CuFeTi4 (P4/mmm) by r²SCAN → convex hull distance ΔE_hull 36 meV per atom, cohesive energy (E_coh) 4.65 eV per atom, density of states at the Fermi level 0.57 per eV per atom, γ_band 8.04 mJ/(mol K²), theoretical density 5.87 g/cc
Zn8Cu3Pt2 (C2/m) by r²SCAN → convex hull distance ΔE_hull 109 meV per atom, cohesive energy (E_coh) 2.88 eV per atom, density of states at the Fermi level 0.29 per eV per atom, γ_band 9.0 mJ/(mol K²), theoretical density 9.56 g/cc, heat of formation with spin-orbit effects included -0.192 eV per atom
Zr6C4P (Cmcm) by r²SCAN → convex hull distance ΔE_hull 0.0 meV per atom, cohesive energy (E_coh) 7.28 eV per atom, density of states at the Fermi level 0.18 per eV per atom, γ_band 4.7 mJ/(mol K²), theoretical density 6.36 g/cc
amorphous Al60La40 oxynitride with 44% N by r2SCAN+rVV10 (remark: a learned potential made the glass) → vibrational entropy S_vib at 300 K 2.25 k_B per atom, zero-point vibrational energy 74.4 meV per atom
Ga2CuPt8 (C2/m) by r²SCAN → convex hull distance ΔE_hull 79 meV per atom, cohesive energy (E_coh) 5.31 eV per atom, density of states at the Fermi level 0.74 per eV per atom, γ_band 19.1 mJ/(mol K²), theoretical density 17.95 g/cc, heat of formation with spin-orbit effects included -0.290 eV per atom
ordered Ti0.5Hf0.5 (Pmma) by PBEsol+DMFT → Sommerfeld constant 2.444 mJ/(mol K²)
Zn2NbTi3 (Cmmm) by r²SCAN → convex hull distance ΔE_hull 47 meV per atom, cohesive energy (E_coh) 4.04 eV per atom, density of states at the Fermi level 0.95 per eV per atom, γ_band 13.38 mJ/(mol K²), theoretical density 6.34 g/cc
PtEr (Pnma) by r²SCAN (remark: 4f levels left out) → convex hull distance ΔE_hull 0.0 meV per atom, density of states at the Fermi level 0.52 per eV per atom, γ_band 2.44 mJ/(mol K²), theoretical density 14.2 g/cc, heat of formation with spin-orbit effects included -1.416 eV per atom; vs experimental value: formation enthalpy = -237 kJ/mol (powder, direct synthesis calorimetry)
IrRh2Mn (I-4m2) by r²SCAN → convex hull distance ΔE_hull 15 meV per atom, cohesive energy (E_coh) 5.54 eV per atom, density of states at the Fermi level 1.10 per eV per atom, γ_band 10.36 mJ/(mol K²), theoretical density 13.62 g/cc, heat of formation with spin-orbit effects included -0.234 eV per atom
Ni7Ge (Fm-3m), +2.4% biaxial strain in the (001) plane by PBEsol+DMFT → Sommerfeld constant 83.20 mJ/(mol K²)
VMoPt14 (Imm2) by PBEsol+DMFT → Sommerfeld constant 63.92 mJ/(mol K²)
Hf2TiNi3PdAs4 (Pm) by r²SCAN → convex hull distance ΔE_hull 19 meV per atom, cohesive energy (E_coh) 5.05 eV per atom, density of states at the Fermi level 0.11 per eV per atom, γ_band 3.0 mJ/(mol K²), theoretical density 9.39 g/cc, heat of formation with spin-orbit effects included -0.781 eV per atom
Pd5YCaP2 (P4/mmm) by r²SCAN → convex hull distance ΔE_hull 60 meV per atom, cohesive energy (E_coh) 4.64 eV per atom, density of states at the Fermi level 0.19 per eV per atom, γ_band 3.96 mJ/(mol K²), theoretical density 8.00 g/cc
PdCr3N (P-4m2) by r²SCAN → convex hull distance ΔE_hull 24 meV per atom, cohesive energy (E_coh) 4.25 eV per atom, density of states at the Fermi level 0.58 per eV per atom, γ_band 6.85 mJ/(mol K²), theoretical density 7.31 g/cc
CuCo (R-3m) by PBEsol+DMFT → Sommerfeld constant 18.454 mJ/(mol K²)
cesium ferrate(VI) (Cs2FeO4) (Pnma) by r2SCAN+U → vibrational entropy at 50 K 44.8 J/(mol K), vibrational entropy at 100 K 100.8 J/(mol K), vibrational entropy at 200 K 178.5 J/(mol K), vibrational entropy at 298 K 231.7 J/(mol K), vibrational entropy at 600 K 338.8 J/(mol K), vibrational entropy at 1000 K 423.5 J/(mol K)